r2SCAN gives V2Ni5Rh2 in P-1 an atomic volume of 11.7 Å³/atom.
HSE06 gives Zr2PdAl3 in #166 an atomic volume of 17.3 Å³/atom.
r2SCAN predicts that Ti2Ge in #189 has an atomic volume of 16.2 Å³/atom.
r2SCAN predicts that Cs4SrPb3F12 in #229 has an atomic volume of 22.4 Å³/atom.
Measurements on HfMo2 (Fd-3m) find a volume of 17.90 Å³/atom (diffraction). PBE predicts that C15 HfMo2 has an atomic volume of 18.1 Å³/atom.
As measured, Tl2SeO4 (Pnma) has a volume of 18.91 Å³/atom (diffraction). AM05 predicts that Tl2SeO4 in #62 (remark: it relaxed far from the starting structure) has an atomic volume of 19.7 Å³/atom.
PBEsol predicts that PbZrF6 in #225 has an atomic volume of 22.1 Å³/atom.
r2SCAN gives Ti6Ru3Os3AsP5 in #157 an atomic volume of 14.0 Å³/atom.
r2SCAN+rVV10 gives CsRb3Ag2Sb2 in #6 an atomic volume of 37.9 Å³/atom.
r2SCAN gives HgGa4As4Se in #160 an atomic volume of 23.9 Å³/atom.
r2SCAN predicts that AgAs2O6 in #15 has an atomic volume of 14.2 Å³/atom.
r2SCAN predicts that Rb2LiIrBr6 in #164 ((11-20)-plane biaxial strain: -1.2%) has an atomic volume of 30.0 Å³/atom.
optB88-vdW gives Na2BrI in #166 an atomic volume of 30.1 Å³/atom.
MACE-MPA-0 (machine-learned potential) predicts that CuGeBi2 in I-42d has an atomic volume of 30.4 Å³/atom.
PET-OMat-S (machine-learned potential) gives Mg2AgZn2Hg in #12 ((001)-plane biaxial strain: +2.25%) an atomic volume of 19.3 Å³/atom.
r2SCAN gives Sc2Ru5GeB2 in #127 an atomic volume of 13.0 Å³/atom.
HSE06 gives RbNCO in R3m an atomic volume of 23.5 Å³/atom.
OFR2 gives ScTiPd6 in P4/mmm an atomic volume of 15.0 Å³/atom.
rev-vdW-DF2 predicts that TaNb2MoS8 in Pmm2 (at 1 GPa) has an atomic volume of 18.6 Å³/atom.
HSE06 gives Mg5SeS4 in #166 an atomic volume of 18.1 Å³/atom.
r2SCAN gives ZrPt6Ag in #38 an atomic volume of 16.0 Å³/atom.
r2SCAN gives Ag2GaInS4 in I-4 an atomic volume of 23.0 Å³/atom.
r2SCAN predicts that Pb2Zn2S3Te in #38 (P = 3 GPa) has an atomic volume of 26.2 Å³/atom.
r2SCAN gives NaCoSeS in #160 an atomic volume of 17.6 Å³/atom.